First-principles data

monoclinic Bi4 Lu2 O9 (C2), on the lattice of La2Bi4O9; EV93; computed smallest direct gap: 2.042 eV
monoclinic Al14 Mg3 O24 (Cm), O vacancy (V(O)), site 2a at 0.27 0 0.63; hybrid DFT (HSE06) (remark: further charges may be stable); transition level above valence band (+2/+1): 2.92 eV; transition level below conduction band (+2/+1): 3.51 eV; transition level above valence band (+1/0): 3.68 eV; transition level below conduction band (+1/0): 2.75 eV
BaLaNiRuO6 (I-4); r2SCAN+U shifted to the HSE06 gap; refractive index at long wavelengths: 2.42; electronic permittivity: 5.84; refractive index at 589 nm: 2.59; birefringence at long wavelengths: 0.039; birefringence at 589 nm: 0.037; onset of direct absorption at 1 per μm: 2.66 eV
monoclinic Cd1 Cl6 Cs1 Ru1 (C2); r2SCAN+rVV10; magnetisation: 0.042 T
rhombohedral zinc dinitrate (R3̄); DFT (r2SCAN); bulk modulus: 45 GPa
orthorhombic As1 Cu5 (Cmmm); DFT (r2SCAN); states at the Fermi level: 0.30 per eV per atom
hexagonal C2 Ge1 Sn1 Ti4 (P6̄m2); DFT (r2SCAN); shear modulus: 108 GPa; Young's modulus: 264 GPa; Poisson ratio: 0.22; density: 6.00 g/cm³; hydrostatic bulk modulus: 156 GPa; universal anisotropy index: 0.01
orthorhombic Li1 N3 Si2 (Cmc2₁), P-for-Si substitution (P(Si)); r2SCAN with HSE06 band edges (remark: further charges may be stable); emission width at 300 K (hole capture at charge -3): 0.79 eV
tetragonal Hg4 S5 Zn1 (I4̄m2), +1% uniaxial strain along [100]; hybrid DFT (HSE06); computed smallest direct gap: 0.748 eV; energy relative to the unstrained cell: 0.431 meV/atom; uniaxial stress, positive in tension: 0.563 GPa
trigonal As1 Ga2 P1 (P3m1), +1.12% shear strain between [11-20] and [1-100]; WC; computed band gap: 0.7 eV [experiment: unstrained As1 Ga2 P1 (alloy, F-43m): band gap = 2.0 eV (300 K)]
rhombohedral N2 Na1 Ta1 (R3̄m); r2SCAN+rVV10; elongation of the equilibrium shape: 1; flatness of the equilibrium shape: 1.053; share of the equilibrium shape on its main form of face: 85 %; mean surface energy of the equilibrium shape: 1.16 J/m²; formation energy of a 5 nm particle: -1.041 eV per atom; sphericity of the equilibrium shape: 0.84
CuZnGa4 (I4/mcm); DFT (r2SCAN); formation energy: 0.0 eV/atom